{"formula": "NbWSi4", "sg": "Cmmm", "xc": "r2SCAN", "atomic volume [Å³ per atom]": 14}
{"formula": "BaPt3ZnAl4", "sg": "Cmcm", "xc": "PBEsol", "magnetic moment per atom [μ_B/atom]": 0.0}
{"formula": "LiTiOF3", "sg": "Cc", "xc": "r2SCAN", "mass per unit volume [g/cm³]": 3.11, "ΔE vs. competing phases [meV atom⁻¹]": 32, "atomization energy per atom [eV per atom]": 5.39}
{"formula": "PtGeS", "sg": "Pmn2_1", "case": "temperature: 300", "xc": "Boltzmann equation in PET-OMAD (on a structure that the potential relaxed and DFT didn't)", "κ-weighted median phonon MFP (MLIP, BTE, 300 K) [nm]": 159.7}
{"formula": "HfTiZn", "sg": "I4mm", "xc": "PBEsol with the coupling to phonons", "linear specific heat coefficient [mJ/(mol K²)]": 10.46}
{"formula": "PdS", "sg": "P63/mmc", "xc": "HSE06", "calculated band gap [eV]": 0.0, "experimental value": "PdS (P42/m): band gap = 1.6 eV"}
{"formula": "PtAu2I2Cl2", "sg": "P-1", "xc": "r2SCAN+rVV10", "calculated band gap [eV]": 1.6}
{"formula": "TiCd", "sg": "P4/nmm", "xc": "r2SCAN", "atomic volume [Å³ per atom]": 19, "experimental value": "volume = 18.88 Å³/atom (diffraction)"}
{"formula": "PdSiGe", "sg": "I-4m2", "xc": "PBEsol", "frequency of the lowest Γ-point optical mode (negative values denote imaginary frequencies) [cm^-1]": 126.4}
{"formula": "Al3PAsSb", "sg": "Cm", "xc": "PBEsol", "calculated band gap [eV]": 0.8}
{"formula": "Sr3CaZrO6", "sg": "R-3c", "xc": "r2SCAN", "atomic volume [Å³ per atom]": 15}
{"formula": "zinc-blende AlAs", "sg": "F-43m", "case": "+1.6% uniaxial strain along [001], other dimensions held", "xc": "GW (G₀W₀@PBE)", "calculated band gap [eV]": 2.0, "experimental value": "unstrained AlAs (zincblende, F-43m): band gap = 2.15 eV (300 K, indirect, excitonic gap, photoluminescence)"}
{"formula": "CdAs2O6", "sg": "P-31m", "case": "[0001] axis strained uniaxially by +0.75%", "xc": "PBEsol", "frequency of the lowest Γ-point optical mode (negative values denote imaginary frequencies) [cm^-1]": 129.8, "lattice thermal conductivity at 300 K, averaged over x, y and z [W m⁻¹ K⁻¹]": 10.03, "300 K lattice thermal conductivity (LTC) transverse to the c axis [W m⁻¹ K⁻¹]": 12.40, "c-axis component of the lattice thermal conductivity tensor at 300 K [W m⁻¹ K⁻¹]": 5.268, "Tr(κL)/3 at 300 K with zero isotopic mass variance [W m⁻¹ K⁻¹]": 10.16}
{"formula": "InP", "case": "[111] axis strained uniaxially by +1%", "xc": "LDA", "frequency of the lowest Γ-point optical mode (negative values denote imaginary frequencies) [cm^-1]": 306.1}
{"formula": "Ba2LaNbO6", "sg": "C2/m", "xc": "r2SCANh", "enthalpy of formation [eV per atom]": -3.3}
{"formula": "wurtzite GaP", "xc": "PBEsol", "atomic volume [Å³ per atom]": 20, "experimental value": "GaP (F-43m): volume = 20.24 Å³/atom (diffraction)"}
{"formula": "AgAuSn", "sg": "R3m", "xc": "PET-MAD-S 1.6 (machine-learned potential)", "c44 [GPa]": 28.68, "VRH Poisson's ratio": 0.403, "longitudinal sound velocity vl (polycrystalline) [km/s]": 2.872, "isotropic aggregate VS [km/s]": 1.159, "Debye characteristic temperature from elastic data [K]": 143.0}
{"formula": "AgAuIn2Se4", "sg": "Pc", "xc": "r2SCAN+rVV10", "mass per unit volume [g/cm³]": 6.48, "ΔE vs. competing phases [meV atom⁻¹]": 44, "atomization energy per atom [eV per atom]": 3.32}
{"formula": "LiMg", "sg": "P4/mmm", "case": "SL with (m, n) = (1, 1)", "xc": "PW91", "calculated band gap [eV]": 0.0}
{"formula": "zinc-blende ZnO", "case": "[111] axis strained uniaxially by -3%", "xc": "PBE0", "calculated band gap [eV]": 3.1, "experimental value": "unstrained ZnO (zinc blende, F-43m): band gap = 3.27 eV"}
{"formula": "Sc7NCl12", "sg": "R-3", "xc": "r2SCAN+rVV10", "mass per unit volume [g/cm³]": 3.02, "atomization energy per atom [eV per atom]": 4.81, "density of states at the Fermi energy [per eV per atom]": 0.179}
{"formula": "BaZnBr4", "sg": "I-42m", "xc": "r2SCAN+rVV10", "magnetic moment per atom [μ_B/atom]": 0.0}
{"formula": "Ba2InSbSe5", "sg": "Cmc2_1", "xc": "HSE06 with spin-orbit coupling", "Eg (HSE06+SOC) [eV]": 1.47, "HSE06 spin splitting at the valence band maximum [meV]": 16, "HSE06 spin splitting at the conduction band minimum [meV]": 0.000, "αR (CBM, HSE06) [eV Å]": 0.20, "proportion of conduction band edge spin polarization along one axis, HSE06 hybrid functional [%]": 95, "HSE06-calculated overall uniaxial share of spin polarisation at the conduction band edge [%]": 95, "experimental value": "band gap = 1.92 eV (powder)"}
{"formula": "Ti2Sn3", "sg": "Cmce", "xc": "r2SCAN", "magnetic moment per atom [μ_B/atom]": 0.0}
{"formula": "MnO2", "sg": "C2/m", "xc": "r2SCAN+U", "calculated band gap [eV]": 2.1, "experimental value": "MnO2 (phase not stated): band gap = 0.25 eV"}
{"formula": "K3Cu3Se2S", "sg": "Cmcm", "xc": "an optimally tuned hybrid (PBE-based, with a spin-orbit correction)", "calculated Eg,dir − Eg,fund (OT hybrid functional) [eV]": 0.00}
{"formula": "CrMoF6", "sg": "R-3", "xc": "r2SCAN+U", "maximum local moment m_max [μB]": 2.38, "μ_0M_s [T]": 0.00, "min(E_non-FM) − EFM [meV per magnetic atom]": -8}
{"formula": "Mo5As4", "sg": "I4/m", "xc": "PBE", "mass per unit volume [g/cm³]": 8.40, "ΔE vs. competing phases [meV atom⁻¹]": -81, "atomization energy per atom [eV per atom]": 5.11, "density of states at the Fermi energy [per eV per atom]": 0.47}
{"formula": "Li2MoO4", "sg": "P2_1", "xc": "PBE", "calculated minimum direct band gap [eV]": 4.45}
{"formula": "YCrV2O6", "sg": "C2/c", "xc": "PBE", "maximum local moment m_max [μB]": 2.37, "μ_0M_s [T]": 0.00, "min(E_non-FM) − EFM [meV per magnetic atom]": -6}
{"formula": "CeRu5Al4", "sg": "R-3m", "xc": "r2SCAN", "atomic volume [Å³ per atom]": 14}
{"formula": "Cs12S5F2", "sg": "C2/m", "xc": "PBE", "mass per unit volume [g/cm³]": 3.44, "ΔE vs. competing phases [meV atom⁻¹]": 53, "atomization energy per atom [eV per atom]": 2.69}